1. IrCu (P4/mmm, tetragonal): r2SCAN meta-GGA average volume per atom 13 Å³/atom
2. As<sub>2</sub>I<sub>4</sub>·H<sub>2</sub>O (P1, triclinic): r²SCAN+D4 average volume per atom 31 Å³/atom
3. beta-tin, (001)-plane biaxial strain: -0.8%: DFT (PBEsol) density of electronic states g(E) within roughly 0.2 eV on either side of the Fermi level 0.460 states/eV per atom, ⟨v<sub>F</sub>⟩ 12.96 10⁵ m/s, free-carrier plasma energy averaged over all directions 9.145 eV, free-carrier plasma energy in the ab plane 9.433 eV, Drude plasma frequency for light polarized along c 8.540 eV, (ρλ)_avg over directions 8.279 10⁻¹⁶ Ω m²
4. ordered Mg<sub>0.5</sub>Zn<sub>0.5</sub>S (P-4m2, tetragonal): DFT (PBEsol) (remark: doubtful) mean linear thermal expansivity at 300 K 4.959 ×10⁻⁶ K⁻¹
5. TaAs<sub>2</sub> (tantalum diarsenide) (I4/mmm, tetragonal): DFT (PBE) density of electronic states g(E) within roughly 0.2 eV on either side of the Fermi level 0.465 states/eV per atom, ⟨v<sub>F</sub>⟩ 8.754 10⁵ m/s
6. Y<sub>3</sub>In (Pm-3m, cubic): r2SCAN meta-GGA α<sub>sol</sub> (flat surface) 43 %, plasmonic quality factor −ε<sub>1</sub>/ε<sub>2</sub> at 532 nm 0.36, optical reflectance for 532 nm light 50 %, visible light transmittance of a film 10 nm thick 38 %, absolute reflectance anisotropy between polarizations at 532 nm 0 points
7. Rb<sub>5</sub>Fe<sub>3</sub>Cl<sub>12</sub> (Cm, monoclinic): r²SCAN+U+rVV10 largest local moment 4.02 μ_B, magnetisation μ<sub>0M</sub> 0.00 T, energy of the lowest non-ferromagnetic order relative to the ferromagnetic state -86 meV per magnetic atom
8. LiTiRuGe (F-43m): isotropic Eliashberg theory in PBEsol superconducting T<sub>c</sub> within the isotropic approximation to Eliashberg theory 12.5 K
9. wurtzite boron nitride, sheared by +2.25% between the [11-20] and [0001] axes: non-SCC DFTB (tight binding) calculated bandgap energy 8.7 eV [experiment: unstrained BN (hexagonal layered, P63/mmc): band gap 6.08 eV (two-photon excitation spectroscopy)]
10. RbAuTe (Pmma, orthorhombic): r²SCAN+rVV10 calculated direct band gap 1.17 eV
11. Na<sub>3</sub>AuSe<sub>2</sub> (R-3c, rhombohedral): HSEsol average volume per atom 25 Å³/atom
12. ordered ZnS<sub>0.5</sub>Te<sub>0.5</sub> (P-4m2, tetragonal), (001)-plane biaxial strain: +1.2%: DFT (PBEsol) incompressibility 60 GPa
13. Mg<sub>4</sub>Ni<sub>3</sub>AgSb<sub>4</sub> (P-43m, cubic): DFT (PBEsol) ΔE<sub>f</sub> -0.4 eV per atom
14. TaWMoRu (F-43m, cubic): AM05 average volume per atom 15 Å³/atom
15. Ca<sub>2</sub>MgNi<sub>3</sub>N<sub>3</sub> (Amm2, orthorhombic): a learned potential, quasi-harmonic to first order, on a structure that the potential relaxed and DFT didn't coefficient of linear thermal expansion parallel to c at 300 K (machine learning force field) 12.8 ×10⁻⁶ K⁻¹
16. BaCuMn2O6 (C2/m): DFT (PBE) density 4.81 g cm⁻³, energy above the lowest-energy combination of other phases 36 meV atom⁻¹, cohesive energy (E<sub>coh</sub>) 4.95 eV per atom